First-principles data

The point defect N_Se in ordered Mg0.4Zn0.6Se0.2S0.8 (I-4m2) was studied in r²SCAN with HSE06 band edges (remark: further charges may be stable), where its zero phonon line (electron capture at charge 0) equals 2.48 eV, its relaxation energy (electron capture at charge 0) equals 0.65 eV, its mean phonon energy (electron capture at charge 0) equals 41 meV, its lower bound on the Huang Rhys factor (electron capture at charge 0) equals 15.8, its classical barrier to nonradiative capture (electron capture at charge 0) equals 1.28 eV and its emission peak if radiative (electron capture at charge 0) equals 1.83 eV.

Experimentally, Bi2Te2S (R-3m) has a volume of 32.29 Å³/atom (diffraction). Within vdW-DF-cx, tetradymite Bi2Te2S is found to have a volume of 31.0 Å³ per atom.

La2CoCrO6 (R-3) (at 600 K) was studied in r²SCAN+U, where its lattice thermal conductivity within one 100 nm grain (a) equals 1.9 W/(m K), its lattice thermal conductivity within one 100 nm grain (b) equals 1.9 W/(m K) and its lattice thermal conductivity within one 100 nm grain (c) equals 2.2 W/(m K).

Within r²SCAN+rVV10, a film of hexagonal Dy (10-10) on cubic TlCl (100) is found to have a shortest distance across of 2.64 Å.

Within r2SCAN, Mg2Zr3Au3 (P63/mcm) (remark: metallic, and in good metals electrons carry most of the heat) is found to have a bulk over shear modulus of 2.23, a longitudinal sound speed of 4.28 km/s, a transverse sound speed of 2.27 km/s, a mean sound speed of 2.54 km/s, a Debye temperature of 279 K and a minimum lattice thermal conductivity of 0.67 W/(m K).

Within r2SCAN, Mg4IrPdSi2 (P-6m2) is found to have a states at Fermi level with spin-orbit coupling of 0.17 per eV per atom.

Within GFN1-xTB (tight binding), Zr2S3 (C2/m) is found to have a volume of 21.9 Å³ per atom.

BH3Se (Pmc21) was studied in r²SCAN+rVV10 shifted to the HSE06 gap, where its refractive index at 589 nm (along a) equals 2.11, its refractive index at 589 nm (along b) equals 1.79 and its refractive index at 589 nm (along c) equals 1.87.

melilite-type Sr2MgGe2O7 was studied in r2SCAN, where its largest Pockels coefficient equals 0.35 pm/V, its largest n3r equals 1.74 pm/V and its largest n3r over the permittivity along the field equals 0.19 pm/V.

Within r²SCAN + spin-orbit coupling, holes in hambergite (Be2(BO3)(OH)) is found to have a Seebeck coefficient at 600 K (doping 1e+18 per cm³) of 724 μV/K, a Seebeck coefficient at 600 K (doping 1e+19 per cm³) of 526 μV/K, a Seebeck coefficient at 600 K (doping 1e+20 per cm³) of 328 μV/K and a Seebeck coefficient at 600 K (doping 1e+21 per cm³) of 141 μV/K.

The (100) surface plane of Li3LaTi2Nb2O12 (Pn-3) was studied in r2SCAN, where its surface energy equals 1.05 J/m².

PdAu2AgIn (P3m1) (at the lattice parameters of CoAu2AgIn) was studied in LDA, where its density of states within about 0.2 eV of the Fermi level equals 0.337 states/eV per atom.

Within r²SCAN+rVV10 with HSE06 band edges, a vanadium substitutional on Zr in ZrS2 (P63mc) (at the allowed chemical potentials that minimize its formation energy) is found to have a formation energy with Fermi level in mid gap of 0.94 eV.

C6H16O4P2 (P-1) (P = 8 GPa) was studied in B1WC, where its computed band gap equals 4.24 eV.

Within r²SCAN + spin-orbit coupling, holes in Sr2PN3 (Cmce) is found to have a highest power factor over relaxation time (with a coefficient of at least 100 microvolt per K, 300 K) of 9.9 ×10¹⁰ W/(m K² s).

Sr2Ca(BO3)2 (C2/m) was studied in r2SCAN, where its elastic constant (C46) equals 13.3 GPa.